Calculated properties

1. B2NP (#115): optB88-vdW minimum optical phonon frequency ω_min at the Γ point (imaginary modes negative) 414.8 cm⁻¹
2. Ni7FeO8 (Fm-3m): r²SCAN+U formation energy -1.25 eV per atom
3. Hf2CrInSe6 (#148): HSE06 theoretical bandgap 1.24 eV
4. Co3Li6O7 (#162): r2SCAN atomic volume 9.3 Å³ per atom
5. Ni4P (P-421c): r²SCAN, from the Fermi surface average Drude plasma frequency 2.96 eV
6. Mn3Br8 (#166): r²SCAN+rVV10 formation energy -1.00 eV per atom
7. C54 TiSi2 (#70), under 2 GPa: r2SCAN atomic volume 13.8 Å³ per atom [observed: TiSi2 (Fddd) at ambient pressure: volume = 14.14 Å³/atom (diffraction)]
8. TlNa3Br4 (#221): r2SCAN calculated density 4.05 g/cc, energy above the convex hull of competing phases 57 meV/atom, atomization energy per atom 2.87 eV per atom